Calculated properties

At the r²SCAN level, YSc$_{2}$InO (space group P4/mmm) shows an average volume per atom of 18.9 A^3/atom. According to r²SCAN+D3(BJ), C6H3I2NSe3 (space group P-1) (-1.5% uniaxial strain along [010]) has an average volume per atom of 18.1 A^3/atom. According to r²SCAN, Mg6Bi2AsN (space group Fm-3m) has an average volume per atom of 20.6 A^3/atom. At the rVV10 level, B1 CdO shows an average volume per atom of 13.7 A^3/atom. Experimentally, it has a volume of 12.94 Å³/atom (diffraction). According to SCAN+rVV10, Zr$_{3}$N$_{2}$ (space group R$\bar{3}$m) (at 3 GPa) has an average volume per atom of 14.3 A^3/atom. According to r²SCAN, SmRh$_{3}$Ge$_{2}$ (space group Imma) has an average volume per atom of 16.9 A^3/atom. According to PET-MAD-S 1.6 (machine-learned potential), Ti$_{3}$W$_{2}$Rh (space group I4/mmm) (I4/mmm-ordered, unlike-pair fraction 67%) has an average volume per atom of 15.5 A^3/atom. At the r²SCAN+U level, CaPuO$_{2}$(SeO$_{3}$)$_{2}$ (space group P$\bar{1}$) shows an average volume per atom of 15.4 A^3/atom. At the optB88-vdW level, YSc2Au3 (space group P4/mmm) shows an average volume per atom of 20.4 A^3/atom. At the r²SCAN level, CaMgPt2O6 (space group R3) shows an average volume per atom of 11.3 A^3/atom. At the r²SCAN+rVV10 level, RbKNp2Cl8 (space group P-1) shows an average volume per atom of 29.5 A^3/atom. According to r²SCAN+U, CaCuO$_{2}$ (space group P2$_{1}$/m) has an average volume per atom of 12.3 A^3/atom.